{"compound": "Pd3PtAg", "space_group": "C2/m", "method": "DFT (r2SCAN)", "net magnetic moment μ [μB/atom]": 0.23}
{"compound": "CaPdGe2", "space_group": "Immm", "method": "DFT (r2SCAN)", "imaginary part of the interband dielectric function at 0.5 eV": 46, "imaginary part of the interband dielectric function at 0.75 eV": 30, "imaginary part of the interband dielectric function at 1 eV": 39, "imaginary part of the interband dielectric function at 1.25 eV": 32, "imaginary part of the interband dielectric function at 1.5 eV": 23, "imaginary part of the interband dielectric function at 2 eV": 17}
{"compound": "La3Ni2Rh2Ge4", "space_group": "Immm", "method": "DFT (r2SCAN)", "Vzz(Ni) [×10²¹ V/m²]": 0.88, "Ni quadrupolar asymmetry parameter ηQ": 0.22, "Ni NQCC (absolute value) [MHz]": 3.45, "highest ν_NQR(Ni) [MHz]": 1.74, "Vzz(Rh) [×10²¹ V/m²]": 12.6, "Rh quadrupolar asymmetry parameter ηQ": 0.03}
{"compound": "La5Ag2Si2", "space_group": "Cmce", "method": "DFT (r2SCAN)", "calculated bandgap [eV]": 0.00}
{"compound": "ordered Sn0.25Ge0.75S", "space_group": "R-3m", "system": "lattice parameters set to SnGe3Se4 values", "experiment": "Sn0.25Ge0.75S (Pnma): band gap = 1.4 eV (nanostructure, diffuse reflectance)", "method": "HLE17", "calculated bandgap [eV]": 0.74}
{"compound": "LiCuF4", "space_group": "P21/c", "method": "r2SCAN with spin–orbit coupling", "spin-orbit-induced spin splitting in the valence band [meV]": 0.00, "valence-band spin-splitting coefficient α [eV Å]": 0.00, "spin-splitting energy ΔE (CB) [meV]": 0.00, "conduction-band spin-splitting coefficient α [eV Å]": 0.00}
{"compound": "Ge4Se9", "space_group": "Pca2_1", "system": "H interstitial", "method": "hybrid DFT (HSE06)", "(+1/-1) level relative to the valence band maximum [eV]": 1.52, "(+1/-1) level's depth below the conduction band minimum [eV]": 0.83}
{"compound": "Sr5Ti8Sn3O24", "space_group": "Pmm2", "method": "DFT (r2SCAN)", "heat of formation [eV atom⁻¹]": -3.08}
{"compound": "potassium cyanide", "space_group": "Cc", "experiment": "KCN (cubic, Fm-3m): refractive index = 1.41 (at 589 nm)", "method": "G0W0+BSE", "binding energy E_bind of the lowest momentum-direct exciton [eV]": 3.327, "optical gap (lowest bright exciton) [eV]": 6.466, "refractive index at 589 nm including excitonic effects": 1.465}
{"compound": "SrVO3", "space_group": "I4/mcm", "method": "hybrid DFT (HSE06)", "ε∞": 5.85, "refractive index": 2.42, "refractive index anisotropy (Δn)": 0.087, "below-bandgap Fresnel reflectance": 0.172, "electronic dipole polarizability [Å³ per formula unit]": 8.47}
{"compound": "I41/amd MoB(001) on Pm-3m SrZrO3(100)", "method": "r2SCAN+rVV10", "remark": "this method failed a lab check: work of separation", "work of separation (WoS) [J/m²]": 1.36}
{"compound": "Y2Au3Zn4Al", "space_group": "P-4m2", "method": "DFT (r2SCAN)", "Fermi-level density of states [per eV per atom]": 0.45}
{"compound": "Y10NiAl3", "space_group": "P63/mmc", "method": "DFT (r2SCAN)", "Al NQCC (absolute value) [MHz]": 4.75, "highest ν_NQR(Al) [MHz]": 1.27}
{"compound": "Mn4FePtNi4", "space_group": "P4mm", "system": "-0.8% (001) biaxial strain", "method": "hybrid DFT (HSE06)", "near-Fermi-level density of states (DOS, window half-width ≈ 0.2 eV) [states/eV per atom]": 0.203, "electron spin polarization in an energy window around EF [%]": 14.39, "largest on-site spin moment [μB]": 4.062, "energy difference ΔE with respect to the unstrained lattice [meV/atom]": 0.881, "⟨σ∥⟩ (tension positive) [GPa]": -1.296}
{"compound": "Ba2Zn3Bi4", "space_group": "Cmce", "method": "r2SCAN+rVV10", "N(EF) with SOC [per eV per atom]": 0.27}
{"compound": "CaWSeO3", "space_group": "P1", "method": "M08-HX", "calculated bandgap [eV]": 4.79}
{"compound": "aluminum arsenite", "space_group": "Pnma", "method": "hybrid DFT (HSE06)", "calculated smallest direct band-gap energy Eg,dir [eV]": 5.00, "volumetric mass density [g cm⁻³]": 5.08, "energy relative to the most stable decomposition products [meV/atom]": 277}
{"compound": "BaTiNiAs2", "system": "(100)-cut slab, ~12 Å thick, outermost Ti replaced by Ta", "method": "DFT (r2SCAN)", "net magnetic moment μ [μB/atom]": 0.12}
{"compound": "α-zinc pyrophosphate", "space_group": "C2/c", "method": "DFT (r2SCAN)", "stiffness matrix element C44 [GPa]": 60.7, "stiffness matrix element C55 [GPa]": 64.1, "stiffness matrix element C66 [GPa]": 35.2, "stiffness matrix element C15 [GPa]": -35.9, "stiffness matrix element C25 [GPa]": -29.7, "stiffness matrix element C35 [GPa]": -21.3}
{"compound": "K7O2I3", "space_group": "Cmmm", "method": "r2SCAN+rVV10", "heat of formation [eV atom⁻¹]": -1.48}
{"compound": "Hf2PdSi2", "space_group": "C2/m", "method": "DFT (r2SCAN)", "stiffness matrix element C44 [GPa]": 112, "stiffness matrix element C55 [GPa]": 101, "stiffness matrix element C66 [GPa]": 104, "stiffness matrix element C15 [GPa]": 4.0, "stiffness matrix element C25 [GPa]": 7.3, "stiffness matrix element C35 [GPa]": 3.0}
{"compound": "Sr2ZnZrS5", "space_group": "Cmc2_1", "method": "DFT (r2SCAN)", "static εr": 25.2}
{"compound": "Sb2S2Te", "system": "sheet, two layers, parallel, S over S", "method": "PET-OMAD-S+D3(BJ) (machine-learned potential)", "adhesion energy between the two layers [J/m²]": 0.345}
{"compound": "Au2In2PdSb", "space_group": "R3m", "method": "DFT-PBEsol", "heat of formation [eV atom⁻¹]": -0.15}